formula & symmetry & system & theory & remark & result & experiment \\
\hline
HfGeTe & P4/nmm & - & r²SCAN+rVV10 & - & rms displacement at 298 K (Hf, c) 0.065 Å; rms displacement at 298 K (Hf, perpendicular to c) 0.066 Å; rms displacement at 298 K (Ge, c) 0.070 Å; rms displacement at 298 K (Ge, perpendicular to c) 0.076 Å; rms displacement at 298 K (Te, c) 0.071 Å; rms displacement at 298 K (Te, perpendicular to c) 0.067 Å & - \\
ordered VS₁.₅Se₀.₅ & P3m1 & - & r²SCAN+rVV10 & - & net magnetic moment 0.32 μB/atom & - \\
NaSr₁₁Ti₈V₄N₂₄ & Cm & - & r²SCAN & - & volume 14.2 Å³/atom & - \\
ZrRh & Cmmm & - & PBEsol & - & formation energy -0.75 eV/atom & - \\
Ti₄Fe₇Ge₆ & Im3̄m & - & r²SCAN & - & permittivity at 633 nm (ε1) 5.0; permittivity at 633 nm (ε2) 22 & - \\
Ca₂ZnGa & Fm3̄m & - & PET-OMat-S (machine-learned potential) & - & volume 24.9 Å³/atom & - \\
ordered Hf₀.₅Ti₂.₅C & Pm & - & r²SCAN & - & density of states within about 0.2 eV of the Fermi level 0.826 states/eV per atom & - \\
Ca₂La₃Sb₃ & P6₃/mcm & - & r²SCAN+rVV10 & - & calculated band gap 0.00 eV & - \\
HfTi2Se6 & P-31m & sheet, 2 layers & rVV10 & - & cleavage energy 0.44 J/m2 & - \\
BiInTe & Pnma & - & r²SCAN+SOC & The undoped crystal's own electrons and holes change the coefficient by 10 μV/K or more up to 10¹⁹ per cm³ at 600 K and up to 10²⁰ at 900 K, and the second set's often at heavier doping and lower temperature too. Those values, of which some even have their sign reversed, hang on the gap, and on giving electrons and holes the same relaxation time. r2SCAN usually makes a gap too narrow. HSE06 gives these bands a gap of 0.37 eV & undoped Seebeck coefficient (a, 300 K) -255 μV/K; undoped Seebeck coefficient (a, 600 K) -200 μV/K; undoped Seebeck coefficient (a, 900 K) -191 μV/K; undoped Seebeck coefficient (b, 300 K) -97 μV/K; undoped Seebeck coefficient (b, 600 K) 2 μV/K & - \\
NaNi₃O₆ & C2/m & - & r²SCAN+U & - & shear modulus 45 GPa; Young's modulus 112 GPa & - \\
ordered Ni₃Te₁.₅Se₀.₅ & R3 & - & PBEsol+DMFT & - & largest lasting moment of a d shell in the paramagnet 0.069 μB; largest instantaneous moment of a d shell 0.990 μB; mass enhancement of the quasiparticles 1.459 & - \\
Ga0.923B0.077N & F-43m & random alloy & HSE06 & - & calculated band gap 3.24 eV & - \\
PdSbSe & Pmn21 & - & BEEF-vdW & - & volume 23.5 Å³/atom & PdSbSe (P213): volume 21.02 Å³/atom (diffraction) \\
CrIr₃ & Pm3̄m & - & r²SCAN+SOC & - & net magnetic moment 0.36 μB/atom & - \\
UNI & P4/nmm & ultrathin sheet, 2 layers & HISS & - & largest spin moment on one atom 1.636 μB & - \\
Au₃ScO₆ & P1̄ & - & r²SCAN & - & rms displacement along one axis at 0 K (Au) 0.028 Å; rms displacement along one axis at 0 K (Sc) 0.043 Å; rms displacement along one axis at 0 K (O) 0.058 Å & - \\
RbLiTcBr₆ & P3̄1c & - & r²SCAN+rVV10 & - & Curie Weiss temperature -19 K & - \\
La₂PtN₂ & I4/mmm & - & optB88-vdW & doubtful: it includes the strain energy of another functional's geometry & formation energy -1.43 eV/atom & - \\
WMo₄Al & C2/m & - & r²SCAN & metallic, and in good metals electrons carry most of the heat & bulk over shear modulus 2.08; longitudinal sound speed 6.13 km/s; transverse sound speed 3.32 km/s; mean sound speed 3.70 km/s; Debye temperature 442 K; minimum lattice thermal conductivity 1.1 W/(m K) & - \\
cubic BaTiO3 & Pm-3m & - & B3LYP & - & bulk modulus 174 GPa & bulk modulus 200 GPa (cubic perovskite) \\
Fe2Pd8Sb & C2/m & - & r²SCAN & - & site moments (Fe) 3.49 μB & - \\
ThAsSe & P4/nmm & - & r²SCAN & - & interband ε2 (3 eV) 7.6; interband ε2 (5 eV) 11 & - \\
Sr₂ZnS₃ & Pnma & Zn antisite on the S site, site 4c at 0.01 0.25 0.4 & DD-RSH-CAM & - & transition level above valence band (-1/-2) 3.50 eV; transition level below conduction band (-1/-2) 0.57 eV; transition level above valence band (-2/-3) 3.99 eV; transition level below conduction band (-2/-3) 0.07 eV & - \\
Sr4CoO6 & R-3c & - & r²SCAN+U & - & field gradient Vzz (Co) 13.6 ×10²¹ V/m²; field gradient's asymmetry (Co) 0.49; quadrupole coupling size (Co) 138 MHz; highest NQR line (Co) 28.8 MHz; field gradient Vzz (O) 10.9 ×10²¹ V/m²; field gradient's asymmetry (O) 0.29 & - \\
Tb₆RhBr₁₀ & P1̄ & - & r²SCAN+rVV10 & - & net moment without 4f moments 1 μB per formula unit; magnetisation without 4f moments 0.022 T & - \\
Zr₂Pt₉Sb & P4/mmm & - & r²SCAN & - & interband ε2 (0.5 eV) 16; interband ε2 (0.75 eV) 20; interband ε2 (1 eV) 28; interband ε2 (1.25 eV) 35; interband ε2 (1.5 eV) 26; interband ε2 (2 eV) 31 & - \\
CaPdCd & Pnma & - & r²SCAN & - & interband ε2 (3 eV) 7.1; interband ε2 (5 eV) 3.1 & - \\
V₂Si₂O₇ & P1̄ & at 600 K & r²SCAN+U & - & frequency below which heat is carried (50%) 89 cm-1; frequency below which heat is carried (90%) 462 cm-1 & - \\
ordered Hf₀.₅Zr₀.₅S₁.₂₅Te₀.₇₅ & Pm & ultrathin sheet, 3 layers & r²SCAN+D3(BJ)-ATM & - & cleavage energy 0.26 J/m2 & - \\
HfFeGa5 & P4/mmm & -3.6% uniaxial strain along [100] & PBEsol & - & density of states within about 0.2 eV of the Fermi level 0.342 states/eV per atom; energy relative to the unstrained cell 12.51 meV/atom; uniaxial stress, positive in tension -7.087 GPa & - \\
hexagonal ZnTe & P6₃mc & Fe-on-Zn substitution, 1 in 18 & r²SCAN+rVV10 & - & net spin moment of the cell 4 μB; largest spin moment on one atom 3.408 μB & - \\